Computed values

We ran r2SCAN on LuMnN₂ [#122] and found that its largest site-resolved magnetic moment is 2.97 μ_B, its spontaneous magnetization is 0.00 T and its energy gain of the FM state over the most stable alternative spin configuration is -167 meV per magnetic atom. We ran r2SCAN+rVV10 on CrI₃ [#193] and found that its largest site-resolved magnetic moment is 2.99 μ_B, its spontaneous magnetization is 0.00 T and its energy gain of the FM state over the most stable alternative spin configuration is -23 meV per magnetic atom. When CrI3 (P3112) is measured, the saturation magnetisation is 0.269 T. When CrI3 (R-3) is measured, the ordered moment is 3 μB (for Cr, 4 K, neutron powder diffraction).